With r2SCAN, we obtain for triclinic MgPtAl₂O₆ (101) in P1̄ a surface energy per unit area of 1.29 J/m^2.

With LDA, we obtain for a neutral gold vacancy (V_Au) (site 2 of 3) in orthorhombic Pd₂Au₅Ag in Pbam (32-atom supercell, referenced to the pure elements) (remark: doubtful: it includes the strain energy of another functional's geometry) an energy of formation of 1.64 eV.

Calculations on Fm-3m NiSi2(110) on I4/mmm Ba2HfS4(001) with r²SCAN+rVV10 with HSE06 band edges (remark: this method failed a lab check: a barrier's change between two metals on one substrate) yield a Schottky barrier to the conduction band of -0.189 eV and a Schottky barrier to the valence band of 1.81 eV.

With r²SCAN+rVV10, we obtain for orthorhombic Sr₂ZnAs₂ in Cmc2₁ a bulk modulus B0 of 48 GPa.

Calculations on monoclinic Zn₂NiAsO₆ in C2/c with r²SCAN+U yield an E(VB) − E(VB−1) in the spin channel of the valence-band maximum of 0.00 eV.

Calculations on trigonal Zn₈GaAl₆ in P3̄ with r2SCAN yield a mean Zn Bader volume of 17.1 Å^3, a mean Ga Bader volume of 21.4 Å^3 and a mean Al Bader volume of 13.9 Å^3.

Calculations on a 2D slab of ordered Sn₀.₅Ge₀.₅Te (bilayer, one layer rotated by 180°, Sn over deeper-lying Te) with mTASK (remark: doubtful) yield an EA of 4.56 eV.

Calculations on trigonal CdMn₂Cl₆ in P3̄1m with r²SCAN+U+rVV10 yield an electron density-of-states effective mass of 0.59 m_0, a conduction-band effective DOS at room temperature of 1.1e+19 cm^-3, an energy difference from the first conduction band to the next with the same spin of 0.40 eV, a mh of 5.5 m_0, a hole DOS effective mass of 11 m_0 and an effective valence band density of states (300 K) of 9.3e+20 cm^-3.

Calculations on Ca on Zn's site in BaCaZnP2 in Cmc21 (in the growth that favours it most) with r²SCAN+rVV10 with HSE06 band edges yield a formation energy with the Fermi level at midgap of 0.82 eV.

Calculations on rhombohedral BiFeO₃(112̄0) on tetragonal SnO₂(100) with r²SCAN+rVV10 yield a minimum interfacial distance of 1.96 Å.

With r2SCAN, we obtain for orthorhombic NdNb₂O₆F (110) in Imma (remark: may be polar) a surface energy per unit area of 1.77 J/m^2.

Calculations on trigonal Pb₅Ge₃O₁₁ in P3 with AM05 yield a shear modulus of a randomly oriented polycrystal of 19.8 GPa, an aggregate Young's modulus of 49.2 GPa, an isotropic transverse contraction ratio of 0.241, an elastic tensor component C11 of 61.3 GPa, an elastic tensor component C12 of 23.4 GPa and an elastic tensor component C13 of 12.0 GPa. In experiments on it, the shear modulus is 23.82 GPa (trigonal, single crystal, 298 K, Hill average of single-crystal constants, adiabatic, ultrasonic pulse), the Poisson's ratio is 0.249 (trigonal, single crystal, 298 K, Hill average of single-crystal constants, adiabatic, ultrasonic pulse), the C11 is 67.8 GPa (298 K, ultrasonic pulse superposition), the C12 is 25.2 GPa (298 K, ultrasonic pulse superposition) and the C13 is 17.9 GPa (298 K, ultrasonic pulse superposition).

Calculations on Ba4Os6O18Cl in I23 with r2SCAN yield a G-modulus of 58.6 GPa, a modulus of elasticity in tension of 153 GPa, a lateral contraction ratio ν of 0.30, a ρ of 8.06 g cm⁻³, a bulk modulus of elasticity of 128 GPa and a universal anisotropy index (5G_V/GR + KV/KR − 6) of 0.17.

With LDA, we obtain for orthorhombic Ag₅Cu₄ (100) in Fmm2 (7.8 Å slab) (remark: doubtful) a density of states within about 0.2 eV of the Fermi energy of 0.331 states/eV per atom.

Calculations on rhombohedral Pb₄LaSb₃O₁₃ in R3m with r2SCAN yield a n(O 2p) per atom summed over filled states of 5.0 and a VBM-referenced center of mass of the occupied O 2p partial DOS of -2.34 eV.

Calculations on tetragonal Ca₂Pt₇CuP₃ in I4̄m2 with r2SCAN (remark: metallic, and in good metals electrons carry most of the heat) yield a B/G of 3.08, a longitudinal wave velocity of 4.39 km/s, a transverse sound velocity of 2.09 km/s, an average speed of sound of 2.35 km/s, a Debye temperature TD of 275 K and an amorphous limit of the lattice thermal conductivity of 0.73 W/m-K.